Simulation summary

FrSrAsO4 in P21/m by r²SCAN shifted to the HSE06 gap => photon energy at which the direct absorption coefficient reaches 1 μm⁻¹ 5.90 eV, computed offset of the absorption onset above the band gap 0.45 eV, photon energy at which the direct absorption coefficient reaches 10 μm⁻¹ 6.67 eV, optical absorption coefficient for vertical transitions at a wavelength of 589 nm 0.00 per μm, limiting efficiency of a 0.5-micrometre-thick solar cell based on the direct absorption spectrum 0.0 %
NbCoP in No. 62 by DFT (r2SCAN) => ΔE<sub>f</sub> -0.88 eV/atom
Sc<sub>3</sub>Pt<sub>2</sub>Ga in No. 123 by DFT (PBEsol) => ΔE<sub>f</sub> -1.04 eV/atom
HfRuAl<sub>3</sub> in No. 221 by DFT (r2SCAN) => intraband plasma frequency 2.42 eV, rms band velocity at the Fermi level 2.96 ×10⁵ m/s, resistivity–mean free path product (ρλ) 27.5 ×10⁻¹⁶ Ω m²
La<sub>4</sub>Be<sub>61</sub>Si<sub>6</sub> in No. 143 by DFT (r2SCAN) => ΔE<sub>f</sub> -0.07 eV/atom
Sr<sub>2</sub>Ca<sub>2</sub>Cu<sub>3</sub>GaO<sub>9</sub> in No. 46 by DFT (r2SCAN) => magnitude of the Ca quadrupole coupling constant 1.69 MHz, maximum calcium nuclear quadrupole resonance (NQR) frequency 0.361 MHz, principal component of the electric field gradient at the gallium site -9.00 ×10²¹ V/m², η<sub>Q</sub>(Ga) 0.37, magnitude of the Ga quadrupole coupling constant 37.2 MHz, maximum gallium nuclear quadrupole resonance (NQR) frequency 19.0 MHz
Al2O3, N migration by the interstitial mechanism, θ-phase, charge -3 by RPA+ on HSE06's orbitals (remark: this method missed its lab check) => migration energy barrier in the [0 1 0] direction 1.49 eV
Ba2CaTeO6 in Fm-3m by a hybrid's calculation of manganese's light (HSE06 ΔSCF on r²SCAN+U's structure, scaled to measurement) => E<sub>em</sub>(Mn²⁺) 2.346 eV